Calculated properties

NaCl-type LaTe by PBE+D3(BJ) → volume 32.8 Å³/atom; vs measured: volume 33.32 Å³/atom (diffraction)
PdTe$_{3}$Se$_{2}$ [P$\bar{3}$m1] by r2SCAN+rVV10 → share of sunlight that a flat surface absorbs 22 %, plasmonic quality −ε1/ε2 at 633 nm 1.27, reflectance at 633 nm 81 %, transmittance of daylight through a film 10 nm thick 20 %, contrast of the reflectance between polarisations at 633 nm 1 points, mean ε2 of the transitions between bands from 800 to 2500 nm 88.0
Np$_{2}$CsO$_{7}$ [Pc] by DFT (r2SCAN) → volume 18.3 Å³/atom
Sr2NdFeO5 [Ima2] by r2SCAN+U → volume 14.6 Å³/atom
rock-salt CaSe [Fm$\bar{3}$m], at 1 gigapascals by MS2 → mean electron effective mass 0.39 m_e
BiLuO$_{2}$I$_{2}$ [P4mm] by hybrid DFT (HSE06) → computed band gap 2.73 eV
Be$_{2}$ThLaSi$_{2}$ [P$\bar{3}$m1] by DFT (r2SCAN) → volume 19.8 Å³/atom
CdCN$_{2}$ [R$\bar{3}$m] by DFT-PBEsol → lowest optical phonon at the zone centre (negative if imaginary) 192.9 cm⁻¹, lattice thermal conductivity across the c axis at 300 K 5.395 W/(m K)